Compound & Space group & Case & Theory & Remark & Result & measured \\
\hline
TaV$_8$W$_3$ & P3m1, No. 156 & - & DFT (r2SCAN) & - & 400–700 nm absorption cross section per volume of a sphere in water in the small-particle limit 8.5 μm²/μm³; 700–1350 nm absorption cross section per volume of a sphere in water in the small-particle limit 2.9 μm²/μm³ & - \\
Ga$_2$O$_3$ (010) surface & Cc, No. 9 & - & DFT (r2SCAN) & - & valence band maximum below the vacuum level 7.9 eV & - \\
cubic BaPtAs & - & - & r2SCAN + spin-orbit coupling & The undoped crystal's own electrons and holes change the coefficient by 10 μV/K or more up to 10²¹ per cm³ at 300 K, up to 10²¹ at 600 K and up to 10²¹ at 900 K, and the second set's often at heavier doping and lower temperature too. Those values, of which some even have their sign reversed, hang on the overlap, and on giving electrons and holes the same relaxation time. r2SCAN can close a real gap. HSE06 gives these bands no gap & S (undoped, τ ∝ 1/DOS, 300 K) -21 μV/K; S (undoped, τ ∝ 1/DOS, 600 K) -25 μV/K; S (undoped, τ ∝ 1/DOS, 900 K) -25 μV/K & - \\
SrPbBr$_2$F$_2$ & P4mm, No. 99 & - & DFT (r2SCAN) & - & first-neighbor distance r(Sr–F) 2.50 Å; first-neighbor distance r(Pb–F) 2.56 Å; first-neighbor distance r(Pb–Br) 3.20 Å; first-neighbor distance r(Sr–Br) 3.23 Å & - \\
NH4In(C2O4)2·2H2O & P6222 & - & r2SCAN+rVV10 and r2SCAN & - & stiffness coefficient c$_{11}$ 60.0 GPa; stiffness coefficient c$_{12}$ 37.0 GPa; stiffness coefficient c$_{13}$ 40.7 GPa; stiffness coefficient c$_{33}$ 53.4 GPa; stiffness coefficient c$_{44}$ 10.6 GPa & - \\
Fe$_3$B & Cmcm, No. 63 & - & DFT (r2SCAN) & - & partial DOS of Fe 3d states at E$_F$ per eV and Fe atom 0.38; partial DOS of B 2p states at E$_F$ per eV and B atom 0.17 & - \\
Bi4AlK3Cs6 & P6_3/mmc, No. 194 & - & r2SCAN+rVV10 & - & cell volume per atom 45 Å^3/atom & - \\
Zr3N4 & Pnma & - & DFT (r2SCAN) & - & rms displacement of Zr along the a axis at 298 K 0.066 Å; u$_{rms}$(Zr) along b at 298 K 0.061 Å; 298 K rms displacement ⟨u_c²⟩^(1/2) of zirconium atoms 0.061 Å; rms displacement of N along the a axis at 298 K 0.072 Å; u$_{rms}$(N) along b at 298 K 0.067 Å; 298 K rms displacement ⟨u_c²⟩^(1/2) of nitrogen atoms 0.069 Å & - \\
K$_3$ScF$_6$ & P2$_1$/c, No. 14 & - & hybrid DFT (HSE06) & - & calculated E$_g$ (direct) 9.09 eV; bandgap calculated with spin–orbit coupling (SOC) 9.00 eV & - \\
NiB$_4$ & R$\bar{3}$m, No. 166 & - & hybrid DFT (HSE06) & - & electronic DOS in a window of about ±0.2 eV centered on the Fermi energy 0.102 states/eV per atom & - \\
IrRuNi$_4$Al$_6$ & I4mm, No. 107 & - & DFT (r2SCAN) & - & bulk modulus B$_0$ 194 GPa & - \\
K$_4$Nb$_6$O$_{17}$ & Pna2$_1$, No. 33 & - & RPBE & the highest polar mode's & frequency of the q = 0 transverse optical mode 873 cm-1 & - \\
AuGaTe (101) surface & P2$_1$/c, No. 14 & - & DFT (r2SCAN) & - & surface energy σ 0.3 J/m² & - \\
Ca$_2$In$_3$Ga & P3m1, No. 156 & - & DFT (r2SCAN) & - & mean Bader effective charge Q$_B$ of Ca 1.34 e; mean Bader effective charge Q$_B$ of In -0.64 e; mean Bader effective charge Q$_B$ of Ga -0.75 e & - \\
C10H10Br2Cl4N2O2U & C2/m & - & r2SCAN+rVV10 & - & formation energy relative to the convex hull 200 meV per atom; cohesive energy (E$_{coh}$) 4.76 eV atom⁻¹; density 2.70 g/cc; formation enthalpy with spin-orbit coupling -0.566 eV atom⁻¹ & - \\
C$_{13}$H$_{13}$N$_3$O$_2$S & P$\bar{1}$, No. 2 & - & r2SCAN+rVV10 & - & effective electron mass in the b direction 2.9 m₀; electron effective mass m$_e$* at 6° to [1$\bar{1}$1] 30 m₀; electron effective mass m$_e$* at 7° to [10$\bar{1}$] 42 m₀ & - \\
CsTe$_2$O$_6$ & R$\bar{3}$m, No. 166 & 300 K & DFT (r2SCAN) & - & phonon thermal conductivity 2.5 W/m·K; lattice thermal conductivity without isotope scattering 2.5 W/m·K; κ$_L$ at 100 nm grain size 2.0 W/m·K; lattice thermal diffusivity (D$_{lat}$) 1.2 mm²/s; constant-volume volumetric heat capacity ρc_v 2.08 MJ/(m³ K); mode-heat-capacity-weighted average anharmonic linewidth as a percentage of frequency 2.5 & - \\
PdZrF$_8$ & Pc, No. 7 & - & r2SCAN+rVV10 & - & density 4.76 g/cc; cohesive energy (E$_{coh}$) 4.43 eV atom⁻¹ & - \\
α-quartz SiO$_2$ & P3$_2$21, No. 154 & fluorine interstitial adjacent to a hydrogen interstitial & hybrid DFT (HSE06) & - & (+1/0) level relative to the valence band maximum 0.11 eV; (+1/0) level's depth below the conduction band minimum 7.67 eV; (0/-2) level relative to the valence band maximum 6.53 eV; (0/-2) level's depth below the conduction band minimum 1.25 eV & - \\
natisite-type Li$_2$TiSiO$_5$ & - & - & hybrid DFT (HSE06) & - & ion-clamped dielectric constant 3.20; index of refraction 1.79; birefringence δ 0.032; below-gap reflectance 0.080; electronic polarizability 9.16 Å³ per formula unit & - \\
HgF & P6$_3$mc, No. 186 & - & DFT (LDA) & - & electronic DOS in a window of about ±0.2 eV centered on the Fermi energy 0.291 states/eV per atom; avg. Fermi velocity v$_F$ 6.728 10⁵ m/s & - \\
NaLiZnTe$_2$ & P3m1, No. 156 & - & SevenNet-0+D3(BJ) (machine-learned potential) & - & frequency of the lowest Γ-point optical mode (negative values denote imaginary frequencies) 45.53 cm-1 & - \\
W$_4$MoS$_7$Se$_3$ & Cm, No. 8 & nanosheet, 1-layer-thick film & PET-OMat-S+D3(BJ) (machine-learned potential) & - & cleavage energy E$_{cl}$ 0.5 J/m² & - \\
GeSnO4 & P21/c & - & DFT (r2SCAN) & without LO-TO splitting & ω$_{max}$(Γ) 803 cm-1 & - \\
BiIn$_3$S$_6$ (010) surface & P2$_1$/m, No. 11 & 7.7 Å thick layer & hybrid DFT (HSE06) & - & calculated direct gap E$_g$,dir 2.264 eV & - \\
Ta$_2$VIr & Fm$\bar{3}$m, No. 225 & - & DFT (r2SCAN) & - & cell volume per atom 16 Å^3/atom & - \\
PuSb & P4/mmm, No. 123 & - & TM & - & cell volume per atom 25 Å^3/atom & PuSb (Fm-3m): volume 30.39 Å³/atom (diffraction) \\
wurtz-stannite Ag$_2$CdSiS$_4$ & - & ε$_{biax}$ = +0.8% in the (010) plane & DFT (r2SCAN) & without LO-TO splitting & ω$_{max}$(Γ) 517 cm-1 & - \\
KMgSb & P4/nmm, No. 129 & - & r2SCAN+rVV10 & - & average phonon frequency of the K atoms 106 cm-1; average phonon frequency of the Mg atoms 212 cm-1; average phonon frequency of the Sb atoms 98 cm-1 & - \\
monolayer PbI2 on Pd(100) & - & - & r2SCAN+rVV10 & the sheet didn't stay whole & unrelaxed separation energy per unit area 1.531 J/m²; out-of-plane spacing between the 2D layer and the electrode 2.271 Å; contact work function 5.178 eV; change in vacuum level upon adsorption of the 2D material -0.302 eV & - \\
TiS$_2$ & P6$_3$/mmc, No. 194 & - & HSE06+D3, of the electrons alone, at long wavelengths & - & birefringence δ 0.426; index of refraction 3.064 & TiS2 (P-3m1): refractive index 3.79 (at 589 nm, only one index listed) \\
Sc$_4$SiS$_2$ & Cmc2$_1$, No. 36 & spin-orbit: if heavy & isotropic Eliashberg theory in r2SCAN & - & superconducting critical temperature T$_c$ (isotropic Migdal–Eliashberg, r2SCAN, with any spin–orbit coupling correction) 0.2 K & - \\